Computed values

Formula; Space group; Case; Functional; Remark; Result; experiment
Nb₃Ho₂Si₄(010) surface; Pnma, No. 62; -; RPBE; -; "RPBE ΔE_ads(*N) -0.90 eV; DFT-RPBE NH adsorption energy -0.68 eV; difference in adsorption energy (N minus NH) calculated with the RPBE functional -0.22 eV"; -
Ta3P5; Cmcm; -; DFT-HSE06; -; ΔE_f -0.36 eV/atom; -
TlRbGeOSe₂; C2/m, No. 12; -; r2SCAN+rVV10; -; "modulus of the oxygen nuclear quadrupole coupling e²Qq/h 5.58 MHz; position of the highest-frequency peak in the oxygen NQR spectrum 1.49 MHz"; -
MoCrIr2; P4/mmm; -; DFT-r2SCAN; -; "Re ε_r at 633 nm wavelength 1.6; absorptive part ε_2 of the complex permittivity for 633 nm light 37"; -
RaGeF₆; R-3, No. 148; -; DFT-r2SCAN; -; "principal EFG component V_zz at the F site 13.4 ×10²¹ V/m²; quadrupole asymmetry parameter for fluorine 0.22"; -
Al₂VTi₃C₂; P3m1, No. 156; -; DFT-HSE06; -; lowest q = 0 optical phonon frequency ν_opt (minus sign if imaginary) 105.8 cm⁻¹; -
MoSeS; P-3m1, No. 164; Se antisite on the Mo site, at the allowed chemical potentials that minimize its formation energy; r2SCAN+rVV10 with HSE06 band edges; further charges may be stable; "defect formation energy of the +2 charge state for E_F at the valence band edge 4.08 eV; defect formation energy of the +1 charge state for E_F at the valence band edge 3.78 eV; defect formation energy of the 0 charge state for E_F at the valence band edge 3.56 eV; defect formation energy of the -1 charge state for E_F at the valence band edge 4.21 eV; defect formation energy of the -2 charge state for E_F at the valence band edge 5.40 eV"; -
YScMn2Ge2C; Cm; -; DFT-r2SCAN; -; "C44 85.2 GPa; C55 69.1 GPa; C66 59.5 GPa; C15 10.6 GPa; C25 5.4 GPa; C35 -6.4 GPa"; -
La₆Sb₃PSe₂; C2/m, No. 12; using the La₆As₃PSe₂ cell parameters; DFT-HSE06; -; calculated band gap 0.00 eV; -
ordered CdTe₀.₂₅Se₀.₂₅S₀.₅; I-42m, No. 121; Se-site F, at the allowed chemical potentials that minimize its formation energy; r2SCAN+rVV10 with HSE06 band edges; -; formation energy ΔE_f with the Fermi level at the center of the bandgap 0.67 eV; -
GaAuTi₆(110) surface; Pm-3, No. 200; outermost layer half a plane of Ti, subsurface 2 Ti and AuGa; DFT-r2SCAN; -; work function 3.84 eV; -
SnTiS₄; C2/m, No. 12; -; r2SCAN+rVV10; -; "d_NN(Ti–S) 2.44 angstrom; d_NN(Sn–S) 2.53 angstrom"; -
Al₄Ni₂CuMn; P4/mmm, No. 123; -; PBEsol+SOC; -; "density of states N(E) averaged over approximately E_F ± 0.2 eV 0.412 states/eV per atom; highest spin moment of any atom 2.303 μ_B; magnitude of the largest atomic orbital magnetic moment 0.011 μ_B"; -
TaFe₃Ra₃Si₂O₁₄; P321, No. 150; -; r2SCAN+U; -; average electron effective mass 13.00 m_0; -
PuPa₃Cs₂O₁₂; R-3m, No. 166; -; DFT-r2SCAN; -; bulk modulus B_0 70 GPa; -
ZrHf₂Sb; Cmcm, No. 63; -; DFT-r2SCAN; -; "spectral width of the hyperbolic regime 0.23 eV; mean imaginary dielectric constant ε₂ due to interband transitions at wavelengths of 800 to 2500 nm 27"; -
andradite (Fe₂Ca₃Si₃O₁₂); -; -; vdW-DF-cx; -; spin moment per Fe atom 3.84 μ_B; -
Ti4GaSnC2; P-6m2; -; DFT-r2SCAN; -; "mean Bader atomic volume of titanium 9.8 Å^3; mean Bader atomic volume of gallium 22.5 Å^3; mean Bader atomic volume of tin 25.4 Å^3; mean Bader atomic volume of carbon 13.5 Å^3"; -
Cs2CdO2; C2/m; -; r2SCAN+rVV10; -; "principal EFG component V_zz at the Cd site -30.0 ×10²¹ V/m²; quadrupole asymmetry parameter for cadmium 0.98"; -
inverse spinel TiCo₂O₄; Imma, No. 74; -; r2SCAN+U; -; "rigidity modulus 62.3 GPa; Young's modulus 167 GPa; Poisson's ratio 0.34; D_calc 5.03 g/cc; incompressibility K 174 GPa; elastic anisotropy index Aᵁ 0.75"; "TiCo2O4 (phase not stated): density 5.1 g/cm³ (cubic crystals); TiCo2O4 (alloy, Fd-3m): bulk modulus 162 GPa (ultrasonic pulse echo)"
Fe₄Y₇C₉; C2/m, No. 12; -; DFT-r2SCAN; metallic, and in good metals electrons carry most of the heat; "Pugh's ratio B/G 1.84; P-wave velocity V_P 6.16 km/s; S-wave velocity V_S 3.46 km/s; average sound velocity 3.85 km/s; T_Debye 465 K; minimum lattice thermal conductivity 1.2 W/(m K)"; -
Ca2MoO5; C2; electrons; r2SCAN + SOC; The electrons are so heavy that they may hop rather than move in bands, which the calculation assumes; "Seebeck coefficient S at T = 900 K and doping concentration 1e+18 cm⁻³ -875 uV/K; Seebeck coefficient S at T = 900 K and doping concentration 1e+19 cm⁻³ -676 uV/K; Seebeck coefficient S at T = 900 K and doping concentration 1e+20 cm⁻³ -478 uV/K; Seebeck coefficient S at T = 900 K and doping concentration 1e+21 cm⁻³ -280 uV/K"; -
crystalline NbTc deposited on a-ZrO₂, with 7 interfacial O atoms per nm²; -; -; DFT-r2SCAN; a learned potential made the glass; "work function of the separated electrode 5.253 eV; unrelaxed work of separation 3.370 J/m²"; -
LaZn3; P63/mmc; on the lattice of LaAl3; DFT-PBEsol; -; density of states N(E) averaged over approximately E_F ± 0.2 eV 0.873 states/eV per atom; -